First-principles data

According to r²SCAN, Nb2Ru3Co in R-3m has a volume of 14.7 Å³ per atom. At the r²SCAN level, ScWFe in Imma shows a volume of 16.4 Å³ per atom. According to r²SCAN, BaNiAs2 in Fmm2 has a volume of 23.7 Å³ per atom. At the PET-MAD-S 1.6 (machine-learned potential) level, zirconium monogermanide (ZrGe) in Pnma shows a volume of 18.9 Å³ per atom. At the HSE06+D3(BJ) level, PtSnTe3S in P3m1 shows a volume of 24.1 Å³ per atom. According to r2SCAN+rVV10, BiNbO3 in P21 has a volume of 15.8 Å³ per atom. According to r2SCAN+rVV10, BaInBi in P3m1 has a volume of 37.1 Å³ per atom. At the r²SCAN level, TiSi3O8 in P2/m (biaxially strained by +1% in the (001) plane) shows a volume of 8.5 Å³ per atom. According to r²SCAN, Ta3C2 in Fddd has a volume of 12.8 Å³ per atom. According to r²SCAN, Au8Ga3Sn2 in C2/m has a volume of 20.6 Å³ per atom. At the r²SCAN level, VCrB2 in P2_1/m shows a volume of 8.6 Å³ per atom. At the r²SCAN level, CaMgAu6 in P4/mmm shows a volume of 18.5 Å³ per atom. According to r²SCAN, zinc aluminate spinel in Fd-3m (biaxially strained by -1% in the (001) plane) has a volume of 9.3 Å³ per atom. Experiment gives unstrained ZnAl2O4 (Fd-3m) a volume of 9.46 Å³/atom (diffraction). According to PET-OMAD-S (machine-learned potential), ordered Ta0.5Nb0.5Co2Al3 in I4/mmm has a volume of 12.9 Å³ per atom. At the r²SCAN level, Li3Pa3ZrSe8 in R-3m shows a volume of 24.6 Å³ per atom. At the r²SCAN level, Ba4La4AlTi7O21N3 in P1 shows a volume of 12.4 Å³ per atom. At the HSE level, NiAs-type magnesium selenide (biaxially strained by -0.75% in the (0001) plane) shows a volume of 20.1 Å³ per atom. According to r²SCAN, ordered Sn2.5Si0.5N4 in Pm has a volume of 15.3 Å³ per atom. At the r²SCAN level, YScIn2N4 in P-42m shows a volume of 15.9 Å³ per atom. At the rev-vdW-DF2 level, ZrPt4S4Se6 in P3m1 shows a volume of 20.6 Å³ per atom. At the GGA-PBEsol level, TaRuCoGa in F-43m shows a volume of 13.7 Å³ per atom. According to GGA-PBEsol, BaAgNiAl5 in Imm2 has a volume of 19.1 Å³ per atom. According to GGA-PBEsol, Ba3AlGaGeSi in Cc has a volume of 30.4 Å³ per atom. At the r²SCAN level, lead tetragermanate (PbGe4O9) in C2 shows a volume of 12.8 Å³ per atom. When it is measured, the volume is 12.59 Å³/atom (diffraction). According to r2SCAN+rVV10, SrSb in P-62m has a volume of 37.1 Å³ per atom. At the r²SCAN level, La2NiIrGe4 in Amm2 shows a volume of 20.1 Å³ per atom. At the BLYP level, pyrite-type ruthenium diselenide shows a volume of 19.2 Å³ per atom. In experiments on it, the volume is 17.41 Å³/atom (diffraction). According to rigid-ion Morse (force field), barium monoaluminate (BaAl2O4) in Ama2 has a volume of 14.5 Å³ per atom. Measurements on BaAl2O4 (P6322) find a volume of 14.82 Å³/atom (diffraction). At the GGA-PBEsol level, T′-La-438 (under 2 GPa pressure) shows a volume of 13.0 Å³ per atom. In the lab, La4Ni3O8 (I4/mmm) at ambient pressure shows a volume of 13.72 Å³/atom (diffraction). At the r2SCAN+rVV10 level, AgCdBS3 in Cc shows a volume of 19.4 Å³ per atom. According to r²SCAN, LaCo2As2 in I4/mmm has a volume of 17.2 Å³ per atom. In the lab, LaCo2As2 (I4/mmm) shows a volume of 17.21 Å³/atom (298 K, diffraction). At the r2SCAN+rVV10 level, K2CoS2 in Ibam shows a volume of 25.1 Å³ per atom.